In experiments on CuV2O6 (P-1), the heat capacity is 175.1 J/(mol K) (powder, 320 K, DSC).
Q: What does DFT-r2SCAN give for monoclinic CuV2O6 (C2/c)?
A: The CV at 50 K is 30.6 J/(mol K), the CV at 100 K is 75.6 J/(mol K), the CV at 200 K is 132.3 J/(mol K), the CV at 298 K is 163.8 J/(mol K), the CV at 600 K is 202.5 J/(mol K) and the CV at 1000 K is 216.0 J/(mol K).

Q: What does DFT-r2SCAN give for olivine-type Mg2GeSe4?
A: The CV at 50 K is 53.2 J/(mol K), the CV at 100 K is 109.9 J/(mol K), the CV at 200 K is 151.9 J/(mol K), the CV at 298 K is 163.8 J/(mol K), the CV at 600 K is 171.5 J/(mol K) and the CV at 1000 K is 173.6 J/(mol K).

Task: estimate the DFT-r2SCAN result for tetragonal HfCo2Si2 (I4/mmm).
Answer: CV at 50 K 19.0 J/(mol K), CV at 100 K 49.5 J/(mol K), CV at 200 K 88.5 J/(mol K), CV at 298 K 105.5 J/(mol K), CV at 600 K 119.5 J/(mol K) and CV at 1000 K 122.5 J/(mol K)

Task: estimate the r2SCAN+rVV10 result for half-Heusler CePtBi.
Answer: CV at 50 K 41.7 J/(mol K), CV at 100 K 63.0 J/(mol K), CV at 200 K 71.7 J/(mol K), CV at 298 K 73.2 J/(mol K), CV at 600 K 74.4 J/(mol K) and CV at 1000 K 74.7 J/(mol K)

Task: estimate the DFT-r2SCAN result for orthorhombic Zn2SnSiN4 (Pmn2_1).
Answer: CV at 50 K 19.2 J/(mol K), CV at 100 K 54.4 J/(mol K), CV at 200 K 104.8 J/(mol K), CV at 298 K 138.4 J/(mol K), CV at 600 K 179.2 J/(mol K) and CV at 1000 K 191.2 J/(mol K)

Task: estimate the r2SCAN+rVV10 result for Gd(NO3)(OH)2 (P21).
Answer: CV at 50 K 23.4 J/(mol K), CV at 100 K 59.4 J/(mol K), CV at 200 K 105.3 J/(mol K), CV at 298 K 135.0 J/(mol K), CV at 600 K 177.3 J/(mol K) and CV at 1000 K 197.1 J/(mol K)

Task: estimate the r2SCAN+U+rVV10 result for hexagonal RbNiBr3 (P6_3/mmc).
Answer: CV at 50 K 65.5 J/(mol K), CV at 100 K 101.0 J/(mol K), CV at 200 K 117.5 J/(mol K), CV at 298 K 121.5 J/(mol K), CV at 600 K 124.0 J/(mol K) and CV at 1000 K 124.5 J/(mol K)

Q: What does r2SCAN+rVV10 give for orthorhombic TlSrPS4 (Pnma)?
A: The CV at 50 K is 62.3 J/(mol K), the CV at 100 K is 102.2 J/(mol K), the CV at 200 K is 139.3 J/(mol K), the CV at 298 K is 154.7 J/(mol K), the CV at 600 K is 168.7 J/(mol K) and the CV at 1000 K is 172.2 J/(mol K).

Q: What does DFT-r2SCAN give for Sr2Np2O7 (P21/m)?
A: The CV at 50 K is 48 J/(mol K), the CV at 100 K is 114 J/(mol K), the CV at 200 K is 192 J/(mol K), the CV at 298 K is 228 J/(mol K), the CV at 600 K is 261 J/(mol K) and the CV at 1000 K is 270 J/(mol K).

Task: estimate the DFT-r2SCAN result for trigonal Pt2Al3 (P-3m1).
Answer: CV at 50 K 28.0 J/(mol K), CV at 100 K 65.0 J/(mol K), CV at 200 K 101.0 J/(mol K), CV at 298 K 112.5 J/(mol K), CV at 600 K 121.5 J/(mol K) and CV at 1000 K 123.5 J/(mol K)

Q: What does DFT-r2SCAN give for monoclinic La3Re2O10 (C2/m)?
A: The CV at 50 K is 58 J/(mol K), the CV at 100 K is 132 J/(mol K), the CV at 200 K is 236 J/(mol K), the CV at 298 K is 292 J/(mol K), the CV at 600 K is 350 J/(mol K) and the CV at 1000 K is 364 J/(mol K).

Task: estimate the DFT-r2SCAN result for CaB2S4 (Cccm).
Answer: CV at 50 K 20.3 J/(mol K), CV at 100 K 58.8 J/(mol K), CV at 200 K 107.1 J/(mol K), CV at 298 K 133.7 J/(mol K), CV at 600 K 161.7 J/(mol K) and CV at 1000 K 169.4 J/(mol K)

Task: estimate the DFT-r2SCAN result for LaNi2Al5 (Immm).
Answer: CV at 50 K 32.8 J/(mol K), CV at 100 K 95.2 J/(mol K), CV at 200 K 157.6 J/(mol K), CV at 298 K 178.4 J/(mol K), CV at 600 K 193.6 J/(mol K) and CV at 1000 K 197.6 J/(mol K)

In the lab, PtS2 (P-3m1) shows a heat capacity of 65.9 J/(mol K) (298.15 K).
Task: estimate the r2SCAN+rVV10 result for 1T-PtS2 (P-3m1).
Answer: CV at 50 K 11.7 J/(mol K), CV at 100 K 30.3 J/(mol K), CV at 200 K 55.8 J/(mol K), CV at 298 K 65.1 J/(mol K), CV at 600 K 72.3 J/(mol K) and CV at 1000 K 73.8 J/(mol K)

Task: estimate the DFT-r2SCAN result for orthorhombic Ca2Si.
Answer: CV at 50 K 18.9 J/(mol K), CV at 100 K 45.9 J/(mol K), CV at 200 K 65.1 J/(mol K), CV at 298 K 70.2 J/(mol K), CV at 600 K 73.5 J/(mol K) and CV at 1000 K 74.4 J/(mol K)

Q: What does DFT-r2SCAN give for orthorhombic Sr4N2Se (Cmcm)?
A: The CV at 50 K is 57.4 J/(mol K), the CV at 100 K is 111.3 J/(mol K), the CV at 200 K is 150.5 J/(mol K), the CV at 298 K is 162.4 J/(mol K), the CV at 600 K is 171.5 J/(mol K) and the CV at 1000 K is 173.6 J/(mol K).

Q: What does DFT-r2SCAN give for orthorhombic AgScZrS4 (Imma)?
A: The CV at 50 K is 42.0 J/(mol K), the CV at 100 K is 93.8 J/(mol K), the CV at 200 K is 143.5 J/(mol K), the CV at 298 K is 158.9 J/(mol K), the CV at 600 K is 170.8 J/(mol K) and the CV at 1000 K is 172.9 J/(mol K).

Task: estimate the DFT-r2SCAN result for monoclinic RbLiSO4 (P2_1/c).
Answer: CV at 50 K 39.2 J/(mol K), CV at 100 K 64.4 J/(mol K), CV at 200 K 96.6 J/(mol K), CV at 298 K 119.0 J/(mol K), CV at 600 K 151.9 J/(mol K) and CV at 1000 K 165.2 J/(mol K)

Q: What does DFT-r2SCAN give for tetragonal Nb3Si (I-4)?
A: The CV at 50 K is 20.4 J/(mol K), the CV at 100 K is 53.2 J/(mol K), the CV at 200 K is 81.2 J/(mol K), the CV at 298 K is 90.4 J/(mol K), the CV at 600 K is 97.2 J/(mol K) and the CV at 1000 K is 98.8 J/(mol K).

Task: estimate the DFT-r2SCAN result for Mn3Fe3Si2 (R3m).
Answer: CV at 50 K 26.4 J/(mol K), CV at 100 K 89.6 J/(mol K), CV at 200 K 156.0 J/(mol K), CV at 298 K 177.6 J/(mol K), CV at 600 K 193.6 J/(mol K) and CV at 1000 K 197.6 J/(mol K)

Task: estimate the DFT-r2SCAN result for orthorhombic CaMg2WN4 (Pmn2_1).
Answer: CV at 50 K 18.4 J/(mol K), CV at 100 K 53.6 J/(mol K), CV at 200 K 112.0 J/(mol K), CV at 298 K 144.8 J/(mol K), CV at 600 K 181.6 J/(mol K) and CV at 1000 K 192.8 J/(mol K)

Q: What does r2SCAN+rVV10 give for monoclinic Sr3Si2P4 (C2/c)?
A: The CV at 50 K is 51.3 J/(mol K), the CV at 100 K is 115.2 J/(mol K), the CV at 200 K is 177.3 J/(mol K), the CV at 298 K is 199.8 J/(mol K), the CV at 600 K is 217.8 J/(mol K) and the CV at 1000 K is 222.3 J/(mol K).

Q: What does r2SCAN+rVV10 give for monoclinic Cd3Se2S (Cc)?
A: The CV at 50 K is 61.8 J/(mol K), the CV at 100 K is 104.4 J/(mol K), the CV at 200 K is 134.4 J/(mol K), the CV at 298 K is 142.2 J/(mol K), the CV at 600 K is 147.6 J/(mol K) and the CV at 1000 K is 148.8 J/(mol K).

Task: estimate the r2SCAN+rVV10 result for hexagonal BaCa3Te4 (P6_3/mmc).
Answer: CV at 50 K 94.4 J/(mol K), CV at 100 K 157.6 J/(mol K), CV at 200 K 187.2 J/(mol K), CV at 298 K 193.6 J/(mol K), CV at 600 K 198.4 J/(mol K) and CV at 1000 K 199.2 J/(mol K)